Simulation summary

| Crystal | Symmetry | System | Method | Remark | Atomic volume [Å³/atom] | experiment |
|---|---|---|---|---|---|---|
| Y3GeTe2 | C2/m | - | r2SCAN+rVV10 | - | 27.9 | - |
| TaNi2Si3 | P-4m2 | - | DFT-r2SCAN | - | 14.2 | - |
| Ba₂InS₅Tb | Cmc2₁, orthorhombic | - | r2SCAN+rVV10 | - | 26.6 | - |
| PdGeTe | P213 | - | DFT-r2SCAN | - | 21.1 | - |
| C₁₃H₁₃F₃N₂O₄S | P1̄, triclinic | - | r2SCAN+rVV10 | - | 9.6 | - |
| CoMn₆Ru | Cmmm, orthorhombic | - | DFT-r2SCAN | - | 13.5 | - |
| zircon-type NdO₄V | - | - | revPBE | - | 15.2 | volume 14.39 Å³/atom (diffraction) |
| S₂SeTeZn₄ | Pm, monoclinic | +0.8% axial strain in the [100] direction | DFT-PBEsol | - | 22.1 | - |
| LaVO4 | I41/a | - | DFT-r2SCAN | - | 13.5 | LaVO4 (P21/c): volume 13.91 Å³/atom (diffraction) |
| AlCoTi | I4mm, tetragonal | - | HISS | - | 13.1 | - |
| AsCuIn₂S₂ | I4̄m2, tetragonal | - | DFT-r2SCAN | - | 23.6 | - |
| La₂O₅Te₂Zr₂ | I4/mmm, tetragonal | external pressure of 12 GPa | DFT-PBEsol | - | 18.0 | - |
| BNa₃O₃ | Cmcm, orthorhombic | - | DFT-r2SCAN | - | 11.7 | BNa3O3 (P21/c): volume 12.18 Å³/atom (diffraction) |
| GaNTi₆ | R3̄, rhombohedral | - | MACE-MPA-0 (machine-learned potential) | - | 15.3 | - |
| CuRuTi₆ | I4/mmm, tetragonal | - | DFT-r2SCAN | - | 15.7 | - |
| Ge₂SiSn₂ | R3m, rhombohedral | external pressure of 8 GPa | GFN1-xTB (tight binding) | - | 24.6 | - |
| Fr3HCl2 | P-3m1 | - | PBE0+SOC | - | 42.6 | - |
| BaCaZn2In2 | P-3m1 | - | AM05 | - | 26.6 | - |
| MoNb₅Pt₄W₆ | I4̄2m, tetragonal | - | DFT-PBEsol | - | 15.9 | - |
| SeTeZr | C2/m, monoclinic | +0.8% axial strain in the [010] direction | r2SCAN+D3(BJ) | - | 28.6 | - |
| BeGa₂Te₄ | I4̄, tetragonal | (001)-plane biaxial strain: +1% | DFT-HSE06 | - | 29.0 | - |
| MnNiSi₂ | P2₁/m, monoclinic | - | DFT-r2SCAN | - | 12.5 | - |
| AgGaMn₂Te₄ | I4̄2m, tetragonal | - | DFT-HSE06 | - | 31.6 | - |
| AgAlCd₂Se₄ | I4̄2m, tetragonal | - | r2SCAN+rVV10 | - | 26.3 | - |
| Zr2GeO2 | Pmma | - | DFT-r2SCAN | - | 16.3 | - |
| TiMoC | R-3m | - | SG4 | - | 12.4 | - |
| CoIr₂Zr₄ | R3̄m, rhombohedral | external pressure of 16 GPa | CHGNet 0.3.0 (machine-learned potential) | - | 17.7 | - |
| La₂Mg₃Sr | P4/mmm, tetragonal | - | DFT-r2SCAN | - | 33.2 | - |
| Zr3NiO | Cmcm | - | DFT-r2SCAN | - | 16.0 | - |
| Cl₇Nb₃Se₅ | P2₁/m, monoclinic | - | DFT-PBE | it relaxed far from the starting structure | 31.7 | volume 24.81 Å³/atom (diffraction) |
| HfOBr2 | R3m | at 0.5 GPa | PET-OMAD-S+D3(BJ) (machine-learned potential) | - | 19.2 | - |
| V4Co5Sb5 | I-4 | - | DFT-PBEsol | - | 16.4 | - |